Simulation summary

According to r²SCAN, Ta2O5 (Cm) has an isochoric heat capacity (50 K) of 20.3 J/(mol K), an isochoric heat capacity (100 K) of 51.8 J/(mol K), an isochoric heat capacity (200 K) of 99.4 J/(mol K), an isochoric heat capacity (298 K) of 127.4 J/(mol K), an isochoric heat capacity (600 K) of 158.9 J/(mol K) and an isochoric heat capacity (1000 K) of 168.7 J/(mol K). In the lab, Ta2O5 (phase not stated) shows a heat capacity of 135.1 J/(mol K) (298 K).
At the r²SCAN level, rhombohedral Cu3Sc (R-3m) shows an energy above hull of 32 meV/atom, a cohesive energy of 4.12 eV/atom, a states at Fermi level of 0.67 per eV per atom, an unenhanced Sommerfeld coefficient of 6.32 mJ/(mol K²) and a density of 6.91 g/cm³.
According to r2SCAN+U, MgVO3 (Cmcm) has a volume at 300 K of 13.99 Å³/atom, a density at 300 K of 2.93 g/cm³, a static bulk modulus of 120 GPa, a bulk modulus at 0 K of 116 GPa, a bulk modulus at 300 K of 116 GPa and a heat capacity at constant pressure at 300 K of 89.5 J/(mol K). In experiments on MgVO3 (Cmmm), the volume is 13.88 Å³/atom (diffraction).
At the r2SCAN+U level, triclinic Cr2InMnO6 (P1) shows a vibrational entropy (50 K) of 6 J/(mol K), a vibrational entropy (100 K) of 29 J/(mol K), a vibrational entropy (200 K) of 97 J/(mol K), a vibrational entropy (298 K) of 163 J/(mol K), a vibrational entropy (600 K) of 311 J/(mol K) and a vibrational entropy (1000 K) of 432 J/(mol K).
According to PBEsol+DMFT, cubic InMgPdTi (F-43m) has an electronic heat capacity coefficient γ of 6.736 mJ/(mol K²).
According to PBEsol+DMFT, the (001) surface of TiNiP (Pnma) (6.9 Å film) has an electronic heat capacity coefficient γ of 14.769 mJ/(mol K²).
At the PBEsol+DMFT level, orthorhombic Pt3V2 (Immm) (at 4.5 GPa) shows an electronic heat capacity coefficient γ of 13.155 mJ/(mol K²).
According to r²SCAN, hexagonal CrIr6Mn (P-6m2) has an energy above hull of 46 meV/atom, a cohesive energy of 6.39 eV/atom, a states at Fermi level of 0.73 per eV per atom, an unenhanced Sommerfeld coefficient of 13.76 mJ/(mol K²), a density of 18.98 g/cm³ and a formation energy with spin-orbit coupling of -0.208 eV/atom.
At the PBEsol+DMFT level, tetragonal Fe4RhTi5 (P4/mmm) shows an electronic heat capacity coefficient γ of 22.97 mJ/(mol K²).
According to PBEsol+DMFT, a (100) film of MoFePtNi (about 7 Å thick, with Ru for the outermost Fe) has an electronic heat capacity coefficient γ of 23.020 mJ/(mol K²).
At the r²SCAN level, monoclinic Ag3AuSn6 (P21/c) shows an energy above hull of 111 meV/atom, a cohesive energy of 3.08 eV/atom, a states at Fermi level of 0.42 per eV per atom, an unenhanced Sommerfeld coefficient of 9.9 mJ/(mol K²), a density of 8.65 g/cm³ and a formation energy with spin-orbit coupling of 0.081 eV/atom.
According to a learned potential, harmonic, at constant volume, without any electrons' part, on a structure that the potential relaxed and DFT didn't, orthorhombic Ba3BiBr2 (Immm) has a harmonic heat capacity at 298 K by a learned potential of 147.6 J/(mol K).
At the r2SCAN, quasi-harmonic to first order, at constant pressure, with the electrons' part, if any level, double perovskite Ba2MnO6Re shows a heat capacity at constant pressure at 300 K by r2SCAN of 217 J/(mol K).
At the r²SCAN level, Y2TiIr3 (P63/mmc) shows an energy above hull of 0.0 meV/atom, a cohesive energy of 6.70 eV/atom, a states at Fermi level of 0.42 per eV per atom, an unenhanced Sommerfeld coefficient of 5.88 mJ/(mol K²), a density of 12.19 g/cm³ and a formation energy with spin-orbit coupling of -0.977 eV/atom.
According to r²SCAN, monoclinic IrLa2NiO6 (P21/c) has an energy above hull of 0.0 meV/atom, a cohesive energy of 6.07 eV/atom, a states at Fermi level of 0.04 per eV per atom, an unenhanced Sommerfeld coefficient of 1.0 mJ/(mol K²), a density of 8.35 g/cm³ and a formation energy with spin-orbit coupling of -2.420 eV/atom.
According to r2SCAN+rVV10, monoclinic In3LaTe6Y2 (C2/m) has an isochoric heat capacity (50 K) of 182 J/(mol K), an isochoric heat capacity (100 K) of 258 J/(mol K), an isochoric heat capacity (200 K) of 288 J/(mol K), an isochoric heat capacity (298 K) of 294 J/(mol K), an isochoric heat capacity (600 K) of 298 J/(mol K) and an isochoric heat capacity (1000 K) of 299 J/(mol K).
At the r²SCAN level, Pt2TiSi (Cmcm) shows an energy above hull of 52 meV/atom, a cohesive energy of 6.12 eV/atom, a states at Fermi level of 0.51 per eV per atom, an unenhanced Sommerfeld coefficient of 4.80 mJ/(mol K²), a density of 12.89 g/cm³ and a formation energy with spin-orbit coupling of -0.927 eV/atom.
At the r²SCAN level, C3Nb4Si MAX phase shows an energy above hull of 57 meV/atom, a cohesive energy of 7.27 eV/atom, a states at Fermi level of 0.45 per eV per atom, an unenhanced Sommerfeld coefficient of 8.48 mJ/(mol K²) and a density of 7.19 g/cm³.
At the PBEsol+DMFT level, the (010) surface of monoclinic CoFe2Se4 (C2/m) (5.2 Å slab) shows an electronic heat capacity coefficient γ of 60.802 mJ/(mol K²).
At the r²SCAN level, tetragonal OPtSc2Zr (P4/mmm) shows an energy above hull of 118 meV/atom, a cohesive energy of 6.23 eV/atom, a states at Fermi level of 0.75 per eV per atom, an unenhanced Sommerfeld coefficient of 8.90 mJ/(mol K²), a density of 7.99 g/cm³ and a formation energy with spin-orbit coupling of -1.775 eV/atom.
At the r²SCAN level, tetragonal GaIrRhTi (I-4m2) shows an energy above hull of 0.0 meV/atom, a cohesive energy of 5.95 eV/atom, a states at Fermi level of 0.25 per eV per atom, an unenhanced Sommerfeld coefficient of 2.36 mJ/(mol K²), a density of 12.09 g/cm³ and a formation energy with spin-orbit coupling of -0.912 eV/atom.
According to r²SCAN, tetragonal Al2BaZn6 (P4/mmm) has an energy above hull of 121 meV/atom, a cohesive energy of 2.12 eV/atom, a states at Fermi level of 0.31 per eV per atom, an unenhanced Sommerfeld coefficient of 6.66 mJ/(mol K²) and a density of 5.73 g/cm³.
According to PBEsol+DMFT, rhombohedral C2HfV2 (R-3m) has an electronic heat capacity coefficient γ of 6.155 mJ/(mol K²).
At the r2SCAN+rVV10 level, triclinic Ir2Nb3Se10 (P-1) shows an energy above hull of 102 meV/atom, a cohesive energy of 4.87 eV/atom, a states at Fermi level of 0.30 per eV per atom, an unenhanced Sommerfeld coefficient of 10.5 mJ/(mol K²), a density of 7.29 g/cm³ and a formation energy with spin-orbit coupling of -0.703 eV/atom.
At the r2SCAN+rVV10 level, rhombohedral CaIrSrZn (R3m) shows an energy above hull of 56 meV/atom, a cohesive energy of 3.67 eV/atom, a states at Fermi level of 0.77 per eV per atom, an unenhanced Sommerfeld coefficient of 7.24 mJ/(mol K²), a density of 5.37 g/cm³ and a formation energy with spin-orbit coupling of -0.290 eV/atom.
At the r2SCAN+U level, Sr4Cr3O9 (P1) shows a vibrational entropy (50 K) of 24 J/(mol K), a vibrational entropy (100 K) of 88 J/(mol K), a vibrational entropy (200 K) of 224 J/(mol K), a vibrational entropy (298 K) of 339 J/(mol K), a vibrational entropy (600 K) of 584 J/(mol K) and a vibrational entropy (1000 K) of 781 J/(mol K).
At the r²SCAN level, MgYPdRh (F-43m) shows a lowest optical phonon at the zone centre (negative if imaginary) of 113.7 cm⁻¹, a mean linear thermal expansion coefficient at 300 K of 12.79 10⁻⁶/K, a mean Grüneisen parameter at 300 K of 1.878, a heat capacity at constant pressure at 300 K of 98.28 J/(mol K) and an entropy at 298.15 K of 146.96 J/(mol K).
At the r2SCAN+rVV10 level, monoclinic Mo6SnTe6 (C2/m) shows an energy above hull of 12 meV/atom, a cohesive energy of 4.42 eV/atom, a states at Fermi level of 0.13 per eV per atom, an unenhanced Sommerfeld coefficient of 4.0 mJ/(mol K²), a density of 7.09 g/cm³ and a formation energy with spin-orbit coupling of -0.218 eV/atom.
At the PBEsol+DMFT level, MgVFe4 (F-43m) (on the lattice of MgTiFe4) shows an electronic heat capacity coefficient γ of 85.56 mJ/(mol K²).
According to r²SCAN, Y2Ru3Ge (R-3m) has an energy above hull of 85 meV/atom, a cohesive energy of 5.64 eV/atom, a states at Fermi level of 0.71 per eV per atom, an unenhanced Sommerfeld coefficient of 10.02 mJ/(mol K²) and a density of 8.60 g/cm³.
According to r²SCAN, monoclinic La8RhRu3 (Cm) has an energy above hull of 84 meV/atom, a cohesive energy of 4.96 eV/atom, a states at Fermi level of 0.74 per eV per atom, an unenhanced Sommerfeld coefficient of 20.9 mJ/(mol K²) and a density of 5.94 g/cm³.
According to r²SCAN, orthorhombic Hf6NZr3 (Cmc21) has an energy above hull of 21 meV/atom, a cohesive energy of 6.42 eV/atom, a states at Fermi level of 0.64 per eV per atom, an unenhanced Sommerfeld coefficient of 15.0 mJ/(mol K²), a density of 10.84 g/cm³ and a formation energy with spin-orbit coupling of -0.418 eV/atom.